DFT results

rhombohedral BaGeF6 (space group R-3m)
functional: PBE0
calculated minimum direct energy gap: 9.32 eV
density: 4.77 g/cm^3
measured: density = 4.56 g/cm³

tetragonal BaMg2Zr2O7 (space group I4/mmm)
functional: HSE06
calculated minimum direct energy gap: 5.23 eV
calculated band-gap energy (incl. SOC): 4.69 eV

tetragonal CuAlTe2 (space group I-42d), structure relaxed with r2SCAN+rVV10
functional: DD-r2SCANH with spin-orbit coupling
calculated minimum direct energy gap: 2.23 eV
measured: band gap = 2.06 eV

PtS2 (space group P63mc)
functional: r2SCAN+rVV10
calculated minimum direct energy gap: 1.26 eV
calculated band-gap energy (incl. SOC): 1.13 eV
measured: PtS2 (P-3m1): band gap = 0.95 eV

orthorhombic Cs2MgCl4 (space group Pnma)
functional: r2SCAN+rVV10
calculated minimum direct energy gap: 5.78 eV

triclinic MgMnV5O12 (space group P1)
functional: r2SCAN+U
calculated minimum direct energy gap: 0.50 eV

monoclinic OsSbS (space group P2_1/c)
functional: GW (G0W0 from r2SCAN)
calculated minimum direct energy gap: 1.67 eV
Z_VBM: 0.77
QP weight at the CBM: 0.77
calculated band-gap energy (incl. SOC): 1.50 eV
calculated smallest direct gap including spin–orbit coupling (SOC): 1.59 eV
measured: band gap = 1.2 eV (thermal gap, from data above 700 K, resistivity vs temperature), band gap = 1.2 eV (powder, 300 K, handbook value)

Ba3GdScS6 (space group R-3c)
functional: HSE06
calculated minimum direct energy gap: 2.94 eV